Simulation summary

According to r2SCAN+rVV10, C13H16F3NO in P-1 has a gap slope with pressure of -165 meV/GPa, a calculated gap slope with log volume of 1.43 eV, a calculated least direct gap slope with log volume of 1.43 eV and a hydrostatic bulk modulus of 8.7 GPa.
According to HSE06 + SOC, p-type conduction in Mg$_{3}$Ga$_{2}$S$_{6}$ in R3 has a Seebeck coefficient at 600 K (doping 1e+18 per cm³) of 717 μV/K, a Seebeck coefficient at 600 K (doping 1e+19 per cm³) of 518 μV/K, a Seebeck coefficient at 600 K (doping 1e+20 per cm³) of 320 μV/K and a Seebeck coefficient at 600 K (doping 1e+21 per cm³) of 125 μV/K.
At the r2SCAN+rVV10 level, C14H10FNO2 in P-1 shows a calculated band gap of 2.43 eV.
At the r²SCAN level, Rh$_{2}$BeSi in Fm$\bar{3}$m shows a density of 8.75 g/cm³, an energy above competing phases of 6 meV/atom, a cohesive energy of 5.69 eV/atom and a states at Fermi level of 0.23 per eV per atom.
At the r²SCAN level, HfMoRu in Pnma shows a density of 11.72 g/cm³, an energy above competing phases of 438 meV/atom, a cohesive energy of 6.23 eV/atom and a states at Fermi level of 0.81 per eV per atom.
At the r²SCAN level, Cu$_{6}$GaSi in Pmm2 shows a states at the Fermi level of 0.28 per eV per atom.
According to r²SCAN, NaLi3Ge2 in Pnma has an absorption of a small sphere in water (400 to 700 nm) of 24 μm²/μm³ and an absorption of a small sphere in water (700 to 1350 nm) of 8.0 μm²/μm³.
According to SCAN, Cr$_{3}$C$_{2}$ (chrome carbide) in Pnma has a volume of 8.8 Å³/atom. Measurements on Cr3C2 (Pnma) find a volume of 9.02 Å³/atom (diffraction).
At the r2SCAN+rVV10 shifted to the HSE06 gap level, Rb$_{3}$Mg$_{2}$PaSe$_{6}$ in C2/m shows an onset of direct absorption at 1 per μm of 3.11 eV, a calculated onset above band gap of 0.26 eV, an onset of direct absorption at 10 per μm of 3.29 eV, a direct absorption at 589 nm of 0.00 per μm and an efficiency of an ideal solar cell 0.5 μm thick by direct absorption of 3.4 %.
At the r2SCAN+rVV10 level, RbLiCe2S4 in Cmcm shows an electron mass (along a) of 0.62 m_e, an electron mass (along b) of 0.99 m_e and an electron mass (along c) of 2.9 m_e.
At the PBEsol+D4 level, ceria (CeO$_{2}$) in Fm$\bar{3}$m (sheared by +3% between the [001] and [110] axes) shows a lowest optical phonon at the zone centre (negative if imaginary) of 277.1 cm⁻¹, a mean electronic relative permittivity of 7.711 and a long-wavelength refractive index (mean over directions) of 2.777. As measured, unstrained CeO2 (cubic, Fm-3m) has a refractive index of 2.2 (at 5000 nm). As measured, unstrained CeO2 (fluorite, Fm-3m) has an electronic permittivity of 5.31.
At the r2SCAN+rVV10 with HSE06 band edges level, Te vacancy in stannite Cu2CdSiTe4 in I-42m (in the growth that favours it most) shows a formation energy with Fermi level at valence band top (charge 0) of 2.41 eV, a formation energy with Fermi level at valence band top (charge -1) of 3.06 eV and a formation energy with Fermi level at valence band top (charge -2) of 4.15 eV.
At the r²SCAN level, La2Mg4NiRh in Amm2 shows a nearest neighbours (La–Rh) of 2.70 Å, a nearest neighbours (Mg–Ni) of 2.75 Å, a nearest neighbours (Mg–Rh) of 2.76 Å and a nearest neighbours (La–Ni) of 2.78 Å.
At the r2SCAN+rVV10 level, Ta$_{2}$MoTe$_{6}$ in C2/m shows a shear modulus of 22.3 GPa, a Young's modulus of 55.8 GPa, a Poisson ratio of 0.25, a density of 8.36 g/cm³, a hydrostatic bulk modulus of 32.2 GPa and a universal anisotropy index of 2.5.
According to r2SCAN+rVV10 with HSE06 band edges, orthorhombic nickel ferrite (100) [spinel (110)]/sulvanite-type copper tantalum telluride (110) has a valence offset (film less substrate) of -1.21 eV and a conduction offset (film less substrate) of -0.33 eV.
At the r2SCAN+rVV10 level, Tl$_{3}$Cu$_{3}$Ta$_{2}$S$_{8}$ in C2 (remark: without LO-TO splitting) shows a highest zone-center phonon frequency of 438 cm-1.
According to r2SCAN+rVV10, In$_{4}$As$_{3}$S in I$\bar{4}$2m has a formation energy of -0.34 eV/atom.
According to optPBE-vdW, LaYAl$_{2}$ in Amm2 has a density of states within about 0.2 eV of the Fermi level of 0.950 states/eV per atom and a mean Fermi velocity of 2.180 10⁵ m/s.
At the HSE06 + SOC level, electrons in Ba2Sc2O5 in P4/mmm shows a Seebeck coefficient at 300 K (doping 1e+18 per cm³) of -454 μV/K, a Seebeck coefficient at 300 K (doping 1e+19 per cm³) of -260 μV/K, a Seebeck coefficient at 300 K (doping 1e+20 per cm³) of -97 μV/K and a Seebeck coefficient at 300 K (doping 1e+21 per cm³) of -23 μV/K.
At the r2SCAN+rVV10 shifted to the HSE06 gap level, GaGeI in Cmcm shows a refractive index at long wavelengths of 3.02, an electronic permittivity of 9.15, a refractive index at 589 nm of 2.92, a birefringence at long wavelengths of 0.604, a birefringence at 589 nm of 0.325 and an onset of direct absorption at 1 per μm of 0.97 eV.
At the HSE06 level, ordered GeHf$_{0.5}$Ti$_{0.5}$O$_{3}$ in R3m shows a calculated smallest direct gap of 3.720 eV and a hole mass (harmonic mean over directions) of 1.613 m_e.
According to DD-RSH-CAM, a tungsten substitutional on niobium (WNb) in wolframite indium niobate has a transition level above valence band (+1/0) of 4.37 eV, a transition level below conduction band (+1/0) of 1.58 eV, a transition level above valence band (0/-1) of 4.94 eV, a transition level below conduction band (0/-1) of 1.01 eV, a transition level above valence band (-1/-2) of 5.64 eV and a transition level below conduction band (-1/-2) of 0.31 eV.
At the r2SCAN+rVV10 with HSE06 band edges level, thortveitite-type indium disilicate (110) contacted by fcc platinum(100) (remark: this method failed a lab check: a barrier's change between two metals on one substrate) shows an electron barrier of 1.39 eV and a hole barrier of 3.39 eV.
According to r2SCAN+rVV10 with HSE06 band edges, monoclinic indium tantalate (010)/monoclinic tantalum oxynitride (100) has a valence offset (film less substrate) of -1.76 eV and a conduction offset (film less substrate) of 0.526 eV.
At the r2SCAN+U level, Sr$_{2}$ScWO$_{6}$ in R$\bar{3}$ (remark: has imaginary modes) shows a most imaginary phonon frequency of -236 cm-1 and a highest phonon frequency of 825 cm-1.
At the r2SCAN+rVV10 level, SnF4 in I4/mmm (at 600 K) shows a frequency below which heat is carried in 100 nm grains (50%) of 81 cm-1 and a frequency below which heat is carried in 100 nm grains (90%) of 205 cm-1.
At the r2SCAN+rVV10 level, La3MoS6 in P2/m shows a net magnetic moment of 0.00 μB/atom.
At the PET-MAD-S 1.6 (machine-learned potential) level, Nb$_{4}$PbGaC$_{2}$ in P$\bar{6}$m2 (remark: without LO-TO splitting) shows a highest zone-center phonon frequency of 576 cm-1.
At the r2SCAN+rVV10 level, BaCaNi in C2/m shows an energy above hull of 59 meV/atom, a cohesive energy of 3.12 eV/atom and a density of 3.81 g/cm³.
At the r2SCAN with HSE06 band edges level, Tb on Pb's site in PbTi2O6 in C2/m (in equilibrium with the phases into which the crystal would decompose) shows a formation energy with Fermi level in mid gap of 0.59 eV.
According to optB88-vdW, VFeRhPt in Pmmm (+1% uniaxial deformation along [001], cell otherwise fixed) (remark: doubtful) has a net magnetic moment of 0.43 μB/atom.
According to r²SCAN, BaLaCuRuO$_{6}$ in P1 has a bulk modulus of 146 GPa.